DFT results

| compound | space group | experiment | theory | incompressibility [GPa] |
|---|---|---|---|---|
| ordered Hf0.75Zr0.25Zn | No. 123 | - | r²SCAN | 123 |
| Y2Sc4SiS5 | No. 12 | - | GGA-PBEsol | 99 |
| D019 YMg3 | No. 194 | - | PET-OMAD-S (machine-learned potential) | 40 |
| HoOsB2 | Pnma | - | r²SCAN | 222 |
| ordered Ca3Sb1.5As0.5 | No. 14 | - | r2SCAN+rVV10 | 36 |
| mullite-type Bi2Al4O9 | - | bulk modulus = 122 GPa (synchrotron powder XRD in diamond anvil cell) | r²SCAN | 122 |
| FeTi15S32 | No. 5 | - | r²SCAN | 51 |
| RuTaO4 | No. 109 | - | r²SCAN | 253 |